Computed values

According to r2SCAN+rVV10, CdZnSb4 (F222, #22) has a lowest optical vibration at Γ of 36 cm⁻¹ and a highest vibration at Γ, with the longitudinal shift of 179 cm⁻¹.
At the r2SCAN+rVV10 level, Ti6Si2B (P-62m, #189) shows a width of the hyperbolic range of photon energy of 0.00 eV, a chroma C* of 13, a lightness L* of 74, a redness a* of 12, a yellowness b* of 5 and a least plasma energy over polarisations of 1.86 eV.
According to GFN1-xTB (tight binding), In2PAs (I-42d, #122) has a volume of 27.2 Å³ per atom.
According to HSE06, KBiO2 (C2/c) has an electronic permittivity of 3.61, a lowest optical vibration at Γ of 62 cm⁻¹ and a highest vibration at Γ, with the longitudinal shift of 612 cm⁻¹.
According to PBEsol, B2 RuAl (applied [110]–[001] shear of +1.5%) has a phonon-limited resistivity at 300 K of 6.8 μΩ cm. When unstrained RuAl (Pm-3m) is measured, the resistivity is 14.3 μΩ cm (polycrystal, 300 K, van der Pauw).
At the r²SCAN level, KPd2O3 (R-3m, #166) shows a magnetic moment of 0.00 μB per atom.
According to r²SCAN, CsPb2O4 (P2/m, #10) (non-spin-polarized) has a volume of 21.3 Å³ per atom.
At the r2SCAN+rVV10 level, BeHF (Pmna, #53) shows an exfoliation energy of 7.9 meV/Å².
According to PET-OMAD-S (machine-learned potential), RbYS2 (R-3m, #166) has a shear modulus (Hill average) of 27.23 GPa, a Young's modulus (Hill average) of 67.83 GPa, an elastic constant C11 of 86.44 GPa, an elastic constant C12 of 23.82 GPa, an elastic constant C13 of 25.35 GPa and an elastic constant C33 of 78.06 GPa.
At the r2SCAN+rVV10 level, AgF2 (Cmce) shows a formation energy of -1.34 eV per atom. Experimentally, AgF2 (Pbca) has a formation enthalpy of -360.1 kJ/mol, or -1.244 eV per atom (at 298 K, from a thermochemical table).
At the a learned potential, harmonic, on a structure that the potential relaxed and DFT didn't level, CaAl2O4 (C2, #5) shows a lowest optical phonon at Γ (negative if imaginary) by a learned potential of 66 cm⁻¹, a highest phonon at Γ without the LO shift by a learned potential of 928 cm⁻¹, a lowest phonon among the waves that double the cell (negative if imaginary) by a learned potential of -20 cm⁻¹, a most imaginary phonon (negative, or 0 if there is none) by a learned potential of -20 cm⁻¹ and a top of the phonon spectrum by a learned potential of 958 cm⁻¹.
At the PET-OMAD-S+D3(BJ) (machine-learned potential) level, ZnS (P3m1) (-3% biaxial strain in the (0001) plane) shows an energy relative to the unstrained cell of 17.59 meV/atom and a mean in-plane stress, positive in tension of -5.165 GPa.
At the MACE-MPA-0 (machine-learned potential) level, Ir2N (Fm-3m) shows a lowest optical phonon at the zone centre (negative if imaginary) of -431.3 cm⁻¹.
According to r²SCAN, NaEuTi2O6 (Pmc21) has a bulk modulus of 158 GPa.
According to r²SCAN, shandite-type Ni3In2S2 has a density of 6.94 g/cm³, an energy above competing phases of -66 meV/atom, a cohesive energy of 4.01 eV/atom and a states at Fermi level of 0.42 per eV per atom.
According to derived from perturbation theory for the dielectric response (r2SCAN), shandite Co3InSnS2 has a largest principal refractive index of 6.04 and a mean Born charge of In of 3.29 e.